Simulation summary

crystal & space group & case & functional & computed band gap [eV] & observed \\
\hline
C9H14AgN5S3 & P63/m & - & r2SCAN+rVV10 & 3.43 & - \\
K2SiN2 & I-42d & - & HSE06 & 1.39 & - \\
Cr23C6 & Fm-3m & - & HSEsol & 0.00 & band gap = 0 eV (metallic, no gap) \\
ZrTi2Al2 & P4/mbm & - & HSE06 & 0.00 & - \\
KCe2Cl6 & C2/c & - & HSE06 & 1.21 & - \\
SnGeO3 & R-3 & - & HSE06 & 2.81 & - \\
Zn11AlSn & C2/m & - & r2SCAN & 0.00 & - \\
zinc-blende BP & F-43m & - & PBE0 & 2.63 & band gap = 2.0 eV (zinc blende) \\
CsNa2TaSe3O & Cm & at 1 GPa & evGW0@r2SCAN & 4.80 & - \\
Mg8Cd7SnO16 & P-1 & - & r2SCANh & 1.67 & - \\
UVC2 & Pnma & +2.25% strain applied along the [001] axis & HSE06 & 0.00 & - \\
RaSr2Se3 & P-3m1 & (11-20) plane strained biaxially by +2%, remaining dimensions unchanged & HSE06 & 3.03 & - \\
Ru & - & +1.6% (0001) biaxial strain & GW (G0W0@PBEsol) & 0.00 & unstrained Ru (P63/mmc): band gap = 0 eV (a metal, no gap) \\
MgZnS2 & Pmc21 & -3.6% uniaxial strain along [010] & PBEsol & 2.48 & - \\
Ca2ZnSb2 & C2/m & - & HSE06 & 0.23 & - \\
MgHg2Te3 & Cc & - & HSE06 with spin-orbit coupling & 0.76 & - \\
Sr4S3Se & P4/mmm & at 0.5 GPa & HSE06 & 3.27 & - \\
Rb2LiAlP2 & Ibam & - & HSE06 & 2.62 & - \\
Cs2HgSn3S8 & P212121 & geometry from r2SCAN plus rVV10 nonlocal correlation & HLE17 & 2.06 & band gap = 2.72 eV (orthorhombic) \\
SrSi2O5 & C2/c & - & HSE06 & 6.38 & - \\
K3La3SnS8 & R-3m & - & HSE06 & 1.78 & - \\
C9H5N & P-1 & at 0.5 GPa & GW (G0W0@r2SCAN) & 5.10 & - \\
Ge2STe & Cm & - & HSE06 & 1.03 & - \\
InAlN2 & Pmc21 & - & HSE06 & 2.54 & Al0.5In0.5N (alloy, wurtzite, P63mc): optical gap = 2.56 eV (film, sputtered on sapphire, degenerate n-type 10^20-10^21 cm-3, Burstein-Moss shifted) \\